[r²SCAN with HSE06 band edges] Nb on top of AlN (000-1) (remark: this method failed its lab check): Schottky barrier Φn = 0.67 eV, Schottky barrier Φp = 4.94 eV
[PET-OMat-S+D3(BJ) (machine-learned potential)] γ-InSe in R3m, no. 160, under biaxial strain of +1.2% in the (0001) plane (remark: without LO-TO splitting): ω_max(Γ) = 217 cm-1 [expt.: unstrained InSe (gamma (layered), R3m): highest zone-centre phonon 227 cm⁻¹ (Raman)]
[r²SCAN+U] LaMgCrSnO6 in Pc, no. 7: average chromium spin moment with its induced spin polarisation included = 3 μB
[r²SCAN+rVV10] (001) SiSeS surface in C2/m, no. 12, outermost layer Se, subsurface S: tensile surface stress τ averaged over in-plane directions = 0.0 N/m
[r2SCAN] Cd2SiSeS3 in P1, no. 1: crystallographic density Dx = 4.218 g/cm3, avg. NN distance rNN = 2.278 Å, a-axis lattice constant = 5.487 Å, b-axis lattice constant = 5.536 Å, lattice parameter c = 6.728 Å, Cd-site bond length averaged over the 4 nearest neighbours = 2.583 Å
[r2SCAN] SiO2 in I-42d: largest longitudinal component of the piezoelectric stress tensor in any direction = 0.13 C/m², maximum longitudinal piezoelectric strain constant = 2.3 pC/N, max. shear d coefficient = 6.4 pC/N, magnitude of dh = 0.0 pC/N, highest longitudinal piezoelectric coefficient g = 68.7 mV m/N, highest electromechanical coupling constant K² (thickness mode) = 0.7 %
[GW (G₀W₀@r²SCAN)] Tl6WO12 in R-3: calculated VBM–CBM gap = 1.04 eV
[r²SCAN+D3(BJ)] In2Al2NAs3 in Amm2, no. 38, V_Al× defect, 32 atoms/cell: N(E) within ~0.4 eV of EF = 0.268 states/eV per atom
[r2SCAN] YMn3Al3GaO12 in R-3, no. 148, ferromagnetic alignment: volume per atom = 9.4 Å3/atom
[r²SCAN+rVV10] Mg (10-11) (P63/mmc)/HoN (100) (Fm-3m): minimum distance across the interface d_min = 2.14 Å, interface dipole Δ = 1.12 eV
[r2SCAN] (11-20) Mo3S4 surface in R-3, no. 148, outermost layer S, subsurface MoS: surface energy γ = 0.55 J m-2
[r2SCAN] CsLiIrCl6 in P312: net spin moment = 0.11 μB/atom
[HSE06] 4H-SiC, C_Si-N_C associate: total magnetization for charge state q = +1 = 0 μB, total magnetization for charge state q = 0 = 1 μB, total magnetization for charge state q = -1 = 0 μB
[r2SCAN] ZrFeP in P4/nmm, no. 129: antiferromagnetic transition temperature = 1420 K, TMF = 2260 K, TCW = 2070 K, bandwidth of the spin-wave dispersion = 858 meV, highest magnon speed = 29 km/s
[r²SCAN with spin–orbit coupling] Sm2(CN2)3 in C2/m, no. 12, p-type carriers: thermoelectric power at 600 K and a carrier density of 1e+18 cm⁻³ = 730 uV/K, thermoelectric power at 600 K and a carrier density of 1e+19 cm⁻³ = 532 uV/K, thermoelectric power at 600 K and a carrier density of 1e+20 cm⁻³ = 335 uV/K, thermoelectric power at 600 K and a carrier density of 1e+21 cm⁻³ = 151 uV/K
[r²SCAN+rVV10] amorphous ZnO-ZrO2-In2O3 (molar ratio 72.9:22.9:4.2) (remark: a learned potential made the glass; this method failed its lab check; its conductivities tend to be low): vibrational thermal conductivity at 100 K in the Allen–Feldman model = 0.481 W m-1 K-1, vibrational thermal conductivity at 150 K in the Allen–Feldman model = 0.632 W m-1 K-1, vibrational thermal conductivity at 200 K in the Allen–Feldman model = 0.734 W m-1 K-1, vibrational thermal conductivity at 250 K in the Allen–Feldman model = 0.803 W m-1 K-1, vibrational thermal conductivity at 400 K in the Allen–Feldman model = 0.907 W m-1 K-1, vibrational thermal conductivity at 500 K in the Allen–Feldman model = 0.937 W m-1 K-1